DFT-PBEsol predicts that In<sub>2</sub>ScYN<sub>4</sub> (#139) (at a pressure of 4 GPa) (remark: without LO-TO splitting) has a highest optical phonon frequency at Γ of 498 1/cm. HSE06+SOC gives nevskite (bismuth monoselenide) a Seebeck coefficient at zero doping and T = 300 K of -25 μV K⁻¹, a Seebeck coefficient at zero doping and T = 600 K of -31 μV K⁻¹ and a Seebeck coefficient at zero doping and T = 900 K of -45 μV K⁻¹. DFT-PBEsol gives SbAs3Te6 (P21/m) (+1.2% biaxial strain in the (001) plane) (remark: doubtful: it relaxed to a cell whose proportions differ from the given one's by over 8%) a harmonic mean of the directional hole effective masses of 0.240 m₀, a strain-induced change in total energy of 0.953 meV atom⁻¹ and a mean in-plane stress (negative in compression) of 0.429 GPa. DFT-PBEsol predicts that Zr12NiSi11 (Imm2) has an electronic density of states near the Fermi level (within about 0.4 eV) of 0.445 states/eV per atom. DFT-r2SCAN predicts that La2MgGa4Al3 (P-4m2) has a lanthanum 5d density of states at the Fermi energy per eV per lanthanum atom of 0.60, a lanthanum 4f density of states at the Fermi energy per eV per lanthanum atom of 0.13, a gallium 4s density of states at the Fermi energy per eV per gallium atom of 0.061, a gallium 4p density of states at the Fermi energy per eV per gallium atom of 0.21 and an aluminum 3p density of states at the Fermi energy per eV per aluminum atom of 0.16. r2SCAN+rVV10 gives a-Nb<sub>0.76</sub>Ta<sub>0.13</sub>W<sub>0.11</sub>O<sub>2.55</sub> (remark: a learned potential made the glass; the cells have voids) a phonon heat capacity C<sub>v</sub>(100 K) in the harmonic approximation of 0.182 J g⁻¹ K⁻¹, a phonon heat capacity C<sub>v</sub>(150 K) in the harmonic approximation of 0.269 J g⁻¹ K⁻¹, a phonon heat capacity C<sub>v</sub>(200 K) in the harmonic approximation of 0.334 J g⁻¹ K⁻¹, a phonon heat capacity C<sub>v</sub>(250 K) in the harmonic approximation of 0.384 J g⁻¹ K⁻¹, a phonon heat capacity C<sub>v</sub>(300 K) in the harmonic approximation of 0.421 J g⁻¹ K⁻¹ and a phonon heat capacity C<sub>v</sub>(400 K) in the harmonic approximation of 0.471 J g⁻¹ K⁻¹. PET-OMat-S (machine-learned potential) predicts that AlB3P2As2 (P3m1) (-1% biaxial strain in the (0001) plane) has a lowest q = 0 optical phonon frequency ν<sub>opt</sub> (minus sign if imaginary) of 76.97 1/cm. DFT-HSE06 predicts that aluminium niobate (#65) (remark: doubtful: it includes the strain energy of another functional's geometry) has a total-energy difference E − E_I-4m2 of -3.76 meV atom⁻¹. DFT-r2SCAN gives Zn<sub>5</sub>Au<sub>2</sub> (#15) a real part of the dielectric constant at a wavelength of 633 nm of -19 and an ε″(633 nm) of 14. DFT-r2SCAN predicts that Nb<sub>3</sub>Ta<sub>2</sub>Zr (#123) has a Ta–Nb nearest-neighbor distance of 2.82 Å and a Zr–Nb nearest-neighbor distance of 3.01 Å. r2SCAN+SOC predicts that p-type transport in monoclinic terbium oxyhydroxide has a Seebeck coefficient S at T = 600 K and doping concentration 1e+18 cm⁻³ of 690 μV K⁻¹, a Seebeck coefficient S at T = 600 K and doping concentration 1e+19 cm⁻³ of 492 μV K⁻¹, a Seebeck coefficient S at T = 600 K and doping concentration 1e+20 cm⁻³ of 297 μV K⁻¹ and a Seebeck coefficient S at T = 600 K and doping concentration 1e+21 cm⁻³ of 128 μV K⁻¹. r2SCAN+rVV10 predicts that Sn<sub>2</sub>MnSe<sub>3</sub> (#62) has an electron effective mass along [100] of 0.23 m₀, an electron effective mass along the b axis of 0.26 m₀ and an electron effective mass along c of 0.87 m₀. DFT-PBEsol predicts that Pb<sub>2</sub>CaF<sub>6</sub> (#71) has a bulk modulus of 78 GPa. r2SCAN+SOC predicts that GaRuFe<sub>2</sub> (#216) has a spin-only magnetisation of 1.37 T. DFT-r2SCAN gives Fe<sub>21</sub>Ti<sub>2</sub>B<sub>6</sub> (#225) a D(E<sub>F</sub>) of 0.63 per eV per atom. When HoMnO3 (P63cm) is measured, the ordered moment is 3.1 μB (for Mn, roughly, at 2 K, by neutron diffraction, on a powder). PBE+U predicts that holmium manganite (#185) (remark: 4f moments left out) has a spin moment per Mn atom of 3.39 Bohr magnetons. r2SCAN+rVV10 predicts that a-B<sub>0.54</sub>N<sub>0.46</sub> (density 2.151 g/cm³) (remark: a learned potential made the glass; this method failed its lab check; its conductivities tend to be low) has an AF thermal conductivity at 100 K of 0.411 W/m·K, an AF thermal conductivity at 150 K of 0.698 W/m·K, an AF thermal conductivity at 200 K of 0.980 W/m·K, an AF thermal conductivity at 250 K of 1.24 W/m·K, an AF thermal conductivity at 400 K of 1.79 W/m·K and an AF thermal conductivity at 500 K of 2.03 W/m·K. DFT-r2SCAN predicts that TaAlCaO<sub>5</sub> (#15) has a ΔE<sub>hull</sub> of 7 meV atom⁻¹, a cohesive energy of 6.80 eV/atom, a mass density of 5.41 g/cm3 and an energy of formation including the spin-orbit interaction of -3.317 eV/atom. DSH predicts that CdCuNaS<sub>2</sub> (#156) has a calculated E<sub>g</sub> of 1.9 eV. r2SCAN with HSE06's shift gives a-Si<sub>0.53</sub>Ba<sub>0.36</sub>Al<sub>0.11</sub>O<sub>1.58</sub> (remark: a learned potential made the glass) a calculated E<sub>g</sub> (Tauc) of 6.044 eV and a n(633 nm) of 1.642. DFT-r2SCAN gives Pt<sub>4</sub>Pd<sub>3</sub>W (#139) a Fermi-level DOS including spin-orbit effects of 0.61 per eV per atom. r2SCAN+rVV10 predicts that Hf<sub>2</sub>KS<sub>4</sub> (#10) has a potassium 3p occupation number per atom of 6.0, a centroid of the occupied K 3p PDOS (E<sub>F</sub> = 0) of -15.22 eV, a hafnium 5d occupation number per atom of 2.8, a sulfur 3p occupation number per atom of 4.7 and a centroid of the occupied S 3p PDOS (E<sub>F</sub> = 0) of -4.38 eV. r2SCAN+rVV10 with HSE06 band edges gives Ag vacancy in AgCuGa2Te2Se2 (C2) (in the growth that favours it most) a defect formation energy at the valence band maximum (q = 0) of 0.46 eV and a defect formation energy at the valence band maximum (q = -1) of 0.51 eV. DFT-PBEsol predicts that Zn<sub>2</sub>Co<sub>5</sub>Fe (#139) has a formation energy of 0.0 eV/atom. DFT-r2SCAN gives InAg<sub>3</sub>La<sub>4</sub> (#166) a C11 of 77.4 GPa, a C12 of 45.2 GPa, a C13 of 35.8 GPa, a C33 of 87.6 GPa, a C44 of 13.9 GPa and a C14 of -7.3 GPa. DFT-r2SCAN predicts that LaCu2Ga2 (P4/nmm) has a lanthanum 5d occupation number per atom of 2.2, a centroid of the occupied La 5d PDOS (E<sub>F</sub> = 0) of -2.31 eV, a lanthanum 4f occupation number per atom of 0.2, a centroid of the occupied La 4f PDOS (E<sub>F</sub> = 0) of -1.71 eV, a copper 3d occupation number per atom of 9.7 and a centroid of the occupied Cu 3d PDOS (E<sub>F</sub> = 0) of -3.21 eV. r2SCAN+rVV10 shifted to the HSE06 gap predicts that SmNd<sub>2</sub>Rb<sub>3</sub>Te<sub>6</sub> (#12) has a n<sub>∞</sub> of 2.48, an optical permittivity ε<sub>opt</sub> of 6.16, a refractive index n (λ = 589 nm) of 2.81, a birefringence in the long-wavelength limit of 0.168, a Δn(589 nm) of 0.318 and a direct absorption onset at α = 1 μm⁻¹ of 2.66 eV. vdW-DF2 predicts that Ni<sub>3</sub>Pt<sub>4</sub>Mo (#12) has an electronic density of states near the Fermi level (within about 0.4 eV) of 1.402 states/eV per atom and a maximum site-projected spin moment of 0.000 Bohr magnetons. DFT (LDA) gives the (11-20) surface of LaAu2AgAl2 (P-3m1) (11.0 Å film) (remark: doubtful: it includes the strain energy of another functional's geometry) a surface energy per unit area of 1.3 J/m^2. DFT-r2SCAN gives Y3PtAgAuIn3 (P-6) a ρλ along the worst axis of 42.2 ×10⁻¹⁶ Ω m². PET-OMat-S (machine-learned potential) predicts that VZnCu<sub>2</sub>S<sub>4</sub> (#82) has a bulk modulus of 77 GPa. DFT-HSE06 gives Al<sub>3</sub>YSc<sub>2</sub>N<sub>6</sub> (#156) a calculated E<sub>g</sub> (direct) of 2.436 eV.